V$_{2}$Sn$_{3}$S$_{2}$Se$_{8}$ in P3m1, no. 156, lattice parameters set to Ta$_{2}$Sn$_{3}$S$_{2}$Se$_{8}$ values | PBEsol+DMFT | electronic heat capacity coefficient: 110.53 mJ/(mol K²)
TaCoGe$_{2}$ in P4/nmm, no. 129 | PBEsol+DMFT | electronic heat capacity coefficient: 5.276 mJ/(mol K²)
calcium ruthenium trioxide (CaRuO$_{3}$), (001) thin film, thickness ~8 Å, S replacing the outermost O atoms | PBEsol+DMFT | electronic heat capacity coefficient: 18.855 mJ/(mol K²)
YRuGeSi2 in Fmm2 | PBEsol+DMFT | electronic heat capacity coefficient: 4.755 mJ/(mol K²)
Ti$_{3}$Fe$_{2}$Zn in P4/mmm, no. 123 | PBEsol+DMFT | electronic heat capacity coefficient: 7.182 mJ/(mol K²)
RuCo$_{2}$Ni$_{2}$Al$_{5}$ in P4mm, no. 99 | PBEsol+DMFT | electronic heat capacity coefficient: 14.73 mJ/(mol K²)
B20 cobalt monosilicide (CoSi) | PBEsol+DMFT | electronic heat capacity coefficient: 0.998 mJ/(mol K²) [measured: Sommerfeld coefficient 1 mJ/(mol K²) (at a low temperature, from the heat capacity, on a single crystal)]
TiCo2Sn in P4/mmm | PBEsol+DMFT | electronic heat capacity coefficient: 26.448 mJ/(mol K²)
ruthenium (Ru) in R-3m, no. 166, (0001) surface, 4.3 Å slab | PBEsol+DMFT | electronic heat capacity coefficient: 3.130 mJ/(mol K²)
MoC in Cmcm, at 12 GPa | PBEsol+DMFT | electronic heat capacity coefficient: 2.464 mJ/(mol K²) [measured: MoC (phase not stated) at ambient pressure: Sommerfeld coefficient 4.4 mJ/(mol K²) (nearly stoichiometric, composition closest to 1:1)]
V$_{6}$GaN in R-3, no. 148 | PBEsol+DMFT | electronic heat capacity coefficient: 29.808 mJ/(mol K²)
RuNi$_{5}$Cu$_{2}$ in P-6m2, no. 187 | PBEsol+DMFT | electronic heat capacity coefficient: 127.36 mJ/(mol K²)